In the gas phase, Cm has a first ionization potential of 578 kJ/mol as a free atom. Tables give the first ionization potential of Bk as 598 kJ/mol. The first ionization potential of Cf is 606 kJ/mol. The element Es has a first ionization potential of 614 kJ/mol. For No, the first ionization potential is 639 kJ/mol. What is the first ionization potential of Lr? It is 479 kJ/mol.